At the r2SCAN level, Zn3MnSe4 (space group P-43m, No. 215) shows a max. atomic-sphere spin moment m_s of 4.28 Bohr magnetons.
At the r2SCAN level, Ta4Mo3Fe (space group Pmmm, No. 47) shows a max. atomic-sphere spin moment m_s of 1.63 Bohr magnetons.
At the r2SCAN+U+rVV10 level, HgFeCl2 (space group C2/m) shows a max. atomic-sphere spin moment m_s of 3.61 Bohr magnetons.
According to r2SCAN, Hf2Ti5In5 (space group C2/m, No. 12) has a max. atomic-sphere spin moment m_s of 0.96 Bohr magnetons.
According to r2SCAN+rVV10, K2UGeTe4 (space group P2/m) has a max. atomic-sphere spin moment m_s of 2.15 Bohr magnetons.
At the r2SCAN level, V4Cr2Mn3 (space group P-3m1, No. 164) shows a max. atomic-sphere spin moment m_s of 2.75 Bohr magnetons.
According to r2SCAN+rVV10, CsHg2VCl8 (space group P-1, No. 2) has a max. atomic-sphere spin moment m_s of 1.69 Bohr magnetons.
According to r2SCAN+U+rVV10, CsTl2WBr8 (space group P2/m, No. 10) has a max. atomic-sphere spin moment m_s of 1.33 Bohr magnetons.
According to r2SCAN+U+rVV10, CsMnInI4 (space group P21/m) has a max. atomic-sphere spin moment m_s of 4.48 Bohr magnetons.
According to r2SCAN, Y5Mg (space group Cm, No. 8) has a max. atomic-sphere spin moment m_s of 0.33 Bohr magnetons.
According to r2SCAN, Na6PdCl8 (space group Fm-3m, No. 225) has a max. atomic-sphere spin moment m_s of 1.26 Bohr magnetons.
According to r2SCAN, EuAg2Si2 (space group I4/mmm) has a max. atomic-sphere spin moment m_s of 6.75 Bohr magnetons.
According to r2SCAN+U, ferric vanadate-II has a max. atomic-sphere spin moment m_s of 3.99 Bohr magnetons and an energy of the lowest competing magnetic order relative to the lowest altermagnetic order of -2.8 meV per magnetic atom. Experiment gives FeVO4 (P-1) an ordered moment of 4.51 μB (for Fe, the largest of three sites, along the ellipse's major axis, at 2 K, by neutron diffraction).
According to r2SCAN, La5Nb2O12 (space group C2/m, No. 12) has a max. atomic-sphere spin moment m_s of 0.20 Bohr magnetons.
According to r2SCAN+U+rVV10, Mn2VCl6 (space group C2/m, No. 12) has a max. atomic-sphere spin moment m_s of 4.49 Bohr magnetons.
At the r2SCAN+rVV10 level, SrFeZnP (space group P4/nmm, No. 129) shows a max. atomic-sphere spin moment m_s of 2.35 Bohr magnetons.
At the r2SCAN level, Zr6Co2Al (space group Immm, No. 71) shows a max. atomic-sphere spin moment m_s of 0.58 Bohr magnetons.
According to r2SCAN, TiVS3 (space group R-3) has a max. atomic-sphere spin moment m_s of 1.96 Bohr magnetons.
At the r2SCAN+U level, CaTiMo(PO4)3 (space group R3c, No. 161) shows a max. atomic-sphere spin moment m_s of 1.66 Bohr magnetons, a mean spin-splitting energy over the uppermost 1 eV of the occupied bands of 0.001 eV, a mean spin splitting ⟨ΔE_s⟩ of the empty bands (lowest 1 eV) of 0.002 eV and an energy of the lowest competing magnetic order relative to the lowest altermagnetic order of 1.2 meV per magnetic atom.
At the r2SCAN level, pentlandite-type Co8RuS8 shows a max. atomic-sphere spin moment m_s of 0.63 Bohr magnetons and an energy of the lowest competing magnetic order relative to the lowest altermagnetic order of -7.4 meV per magnetic atom.
According to r2SCAN, Co2NiZnC (space group P4/mmm, No. 123) has a max. atomic-sphere spin moment m_s of 1.33 Bohr magnetons, a mean spin-splitting energy over the uppermost 1 eV of the occupied bands of 0.149 eV, a mean spin splitting ⟨ΔE_s⟩ of the empty bands (lowest 1 eV) of 0.30 eV, a largest transport spin polarization of 29 % and an energy of the lowest competing magnetic order relative to the lowest altermagnetic order of 22 meV per magnetic atom.
According to r2SCAN+rVV10, CrMoS4 (space group P-6m2) has a max. atomic-sphere spin moment m_s of 1.65 Bohr magnetons.
At the r2SCAN level, Ra2CdRuO6 (space group Fm-3m, No. 225) shows a max. atomic-sphere spin moment m_s of 1.06 Bohr magnetons.
According to r2SCAN+U, BaCr10O15 (space group Cmce, No. 64) has a max. atomic-sphere spin moment m_s of 2.77 Bohr magnetons and an energy of the lowest competing magnetic order relative to the lowest altermagnetic order of -2.8 meV per magnetic atom.
At the r2SCAN level, V5As4 (space group I4/m, No. 87) shows a max. atomic-sphere spin moment m_s of 0.46 Bohr magnetons.
According to r2SCAN, GdBi4O8 (space group Cm, No. 8) has a max. atomic-sphere spin moment m_s of 6.86 Bohr magnetons.
At the r2SCAN+U level, FeF3 (iron trifluoride) (space group Fd-3m, No. 227) shows a max. atomic-sphere spin moment m_s of 4.10 Bohr magnetons. Measurements on it find an ordered moment of 3.32 μB (for Fe, by neutron scattering).
According to r2SCAN+rVV10, LiYUSe4 (space group Imma, No. 74) has a max. atomic-sphere spin moment m_s of 2.01 Bohr magnetons.
At the r2SCAN+U level, CaCo3Si4O12 (space group P1, No. 1) shows a max. atomic-sphere spin moment m_s of 2.63 Bohr magnetons.
According to r2SCAN+U, MgFeV(P2O7)2 (space group P1, No. 1) has a max. atomic-sphere spin moment m_s of 4.04 Bohr magnetons.
At the r2SCAN+U level, Sr7Mn4O13 (space group P2_1/c, No. 14) shows a max. atomic-sphere spin moment m_s of 3.10 Bohr magnetons and an energy of the lowest competing magnetic order relative to the lowest altermagnetic order of -40 meV per magnetic atom.
At the r2SCAN+U level, Na2Li2CoTeO6 (space group C2, No. 5) shows a max. atomic-sphere spin moment m_s of 2.60 Bohr magnetons.